Calculated properties

When S vacancy in MgZnS2 in P-4m2 is calculated with r²SCAN with HSE06 band edges (remark: further charges may be stable), the zero-phonon energy for hole capture at a centre of charge 0 is 1.97 eV, the d_FC (hole capture, initial charge state 0) is 1.25 eV, the average phonon energy ⟨ħω⟩ for hole trapping at a defect of charge 0 is 20 meV, the lower bound to the Huang-Rhys S factor for hole capture at a centre in charge state 0 is 61.0, the classical activation energy for non-radiative capture of a hole by the defect with charge 0 is 0.10 eV and the free-to-bound emission peak (radiative hole capture, initial q = 0) is 0.72 eV.

We ran r2SCAN on the Sc-Ta-Ru compound Sc₂TaRu₃ in Cmmm, orthorhombic and found that its shear modulus is 96.6 GPa, its elastic modulus is 248 GPa, its Poisson coefficient is 0.28, its calculated density is 9.89 g/cm3, its bulk modulus is 190 GPa and its A_U is 0.28.

When Sn_As in calcium tin arsenide Ca₅Sn₂As₆ in Pbam, orthorhombic (Wyckoff position 4g (0.13, 0.8, 0), chemical potential limit giving the lowest defect formation energy) is calculated with r²SCAN+rVV10 with HSE06 band edges, the formation energy with the Fermi level at midgap is 0.80 eV.

When the Ca-La-Zn-In compound Ca₂LaZn₂In₂ in R-3m, rhombohedral is calculated with r2SCAN, the shear modulus is 29.9 GPa, the elastic modulus is 70.5 GPa, the Poisson coefficient is 0.18, the calculated density is 5.00 g/cm3, the bulk modulus is 32.1 GPa and the A_U is 1.1.

We ran r2SCAN on YPt2Sn2 in P4/nmm and found that its hyperbolic bandwidth is 0.00 eV and its mean interband ε″ (800–2500 nm) is 22.

We ran r²SCAN+rVV10 shifted to the HSE06 gap on CsGaBr₄ (cesium tetrabromogallate) in Pnma, orthorhombic and found that its refractive index in the long-wavelength limit is 1.75, its ε_inf is 3.08, its real part of the complex refractive index at 589 nm is 1.79, its birefringence in the long-wavelength limit is 0.015, its birefringence value (Δn) at λ = 589 nm is 0.016 and its V-number is 32.

When the Zr-Ti-In compound ZrTi₄In in Cmmm, orthorhombic is calculated with r2SCAN, the reflectivity at 450 nm is 57 %, the reflectivity at 550 nm is 57 %, the reflectivity at 633 nm is 59 % and the reflectivity at 650 nm is 59 %.

When Rb₂S₂ (dirubidium disulfide) in Immm, orthorhombic (T = 300 K) is calculated with r²SCAN+rVV10, the median free path ℓ of the phonons that carry heat is 29 nm, the median speed of heat-carrying phonons is 1.8 km/s and the median phonon lifetime (heat-carrying modes) is 15 ps.

We ran r²SCAN+rVV10 with HSE06 band edges on Se on Br's site in WOBr4 in I4 (remark: further charges may be stable) and found that its zero-phonon energy for hole capture at a centre of charge -1 is 1.19 eV, its d_FC (hole capture, initial charge state -1) is 0.36 eV, its average phonon energy ⟨ħω⟩ for hole trapping at a defect of charge -1 is 23 meV, its lower bound to the Huang-Rhys S factor for hole capture at a centre in charge state -1 is 15.8, its classical activation energy for non-radiative capture of a hole by the defect with charge -1 is 0.47 eV and its free-to-bound emission peak (radiative hole capture, initial q = -1) is 0.82 eV.

We ran r2SCAN on Co3RuSb8 in P2/m and found that its bare intraband plasma frequency ħω_p is 2.37 eV, its smallest principal Drude plasma energy ħω_p is 1.15 eV, its lowest plasmon excitation energy is 17.88 eV, its percentage of solar radiation absorbed by an opaque slab is 51 %, its T_lum (film thickness 10 nm) is 15 % and its hyperbolic bandwidth is 0.23 eV.

We ran r2SCAN on Sr₂AgInAsPH₂ in Pmna, orthorhombic and found that its calculated density is 5.23 g/cm3, its E_hull (compound itself excluded from the hull) is 38 meV/atom and its cohesive energy is 3.15 eV/atom.

When 1T-hafnium(IV) selenide (+4.5% shear deformation between [1-100] and [0001]) is calculated with optB86b-vdW (remark: without LO-TO splitting), the top zone-centre optical mode is 216 cm-1.

We ran the study of a defect in HSE06 (with r²SCAN's lattice and size correction) on Niᵢ in scheelite-type scandium orthovanadate and found that its HSE06 donor charge transition level below the conduction band minimum is 1.51 eV and its deepest defect level from the nearest band edge (HSE06) is 1.71 eV.

When PtS₂Cl₆ in P-1, triclinic (pressurized to 2 GPa) is calculated with r²SCAN+D3(BJ), the frequency of the lowest Γ-point optical mode (negative values denote imaginary frequencies) is 69.81 cm-1.

When the Zr-Au compound Zr₂Au₃ in P4/nmm, tetragonal is calculated with r2SCAN, the Zr 4d electron count per atom (filled states) is 3.1, the occupied Zr 4d band centre relative to E_F is -2.36 eV, the Au 5d electron count per atom (filled states) is 9.6 and the occupied Au 5d band centre relative to E_F is -5.25 eV.

When the potassium plutonium tin fluoride KPuSnF₆ in P3, trigonal is calculated with r²SCAN+U, the distance to the convex hull is 62 meV/atom and the calculated density is 6.17 g/cm3.

We ran r2SCAN on the lanthanum titanium phosphide La₃TiP₅ in P6₃/mcm, hexagonal (remark: metallic, and in good metals electrons carry most of the heat) and found that its K/G is 1.76, its v_l is 5.12 km/s, its transverse sound velocity is 2.91 km/s, its average acoustic velocity is 3.24 km/s, its Debye temperature (Θ_D) is 347 K and its minimum lattice thermal conductivity is 0.79 W m-1 K-1.

When P41212 SiO2(101) on graphene is calculated with r²SCAN+rVV10 (remark: this method missed its lab check), the out-of-plane optical permittivity ε_∞,⊥ of the film is 2.26.

We ran LDA+SOC on Ne (neon) in Im-3m, cubic and found that its calculated electronic band gap is 11.48 eV. Experimentally, Ne (Fm-3m) has an optical gap of 17.36 eV (n=1 exciton in VUV absorption).

We ran r2SCAN on Sr₃V₂O₈ (strontium orthovanadate) in R-3m, rhombohedral and found that its shear modulus is 38.8 GPa, its elastic modulus is 102 GPa, its Poisson coefficient is 0.31, its calculated density is 4.48 g/cm3, its bulk modulus is 87.7 GPa and its A_U is 0.34.

When TlSe-type InGaTe₂ in I4/mcm, tetragonal (uniaxial strain ∥ [100]: +2%) is calculated with TM, the strain energy is 0.965 meV/atom and the tension-positive uniaxial stress is 0.581 GPa.

When the barium bismuth indium selenide Ba₂BiInSe₅ in Cmc2₁, orthorhombic is calculated with GW (G₀W₀@r²SCAN), the calculated E_g^dir is 2.37 eV, the renormalisation factor Z at the valence-band maximum is 0.77, the QP renormalization factor Z_CBM is 0.79, the calculated band gap with SOC is 1.98 eV and the calculated minimum direct band gap with spin-orbit coupling is 2.23 eV. When it is measured, the band gap is 1.4 eV.

When the Zr-V-Pt compound ZrVPt₆ in P4/mmm, tetragonal is calculated with r2SCAN, the bare intraband plasma frequency ħω_p is 3.37 eV, the percentage of solar radiation absorbed by an opaque slab is 41 %, the T_lum (film thickness 10 nm) is 12 %, the hyperbolic bandwidth is 0.00 eV and the mean interband ε″ (800–2500 nm) is 32.

We ran r²SCAN+rVV10 with HSE06 band edges on F_O in Rb₂K₂OI₂ in I4/mmm, tetragonal (in the growth limit that most favours this defect) (remark: further charges may be stable) and found that its charge-state +1 formation energy (E_F at the VB maximum) is -1.60 eV and its charge-state 0 formation energy (E_F at the VB maximum) is 0.70 eV.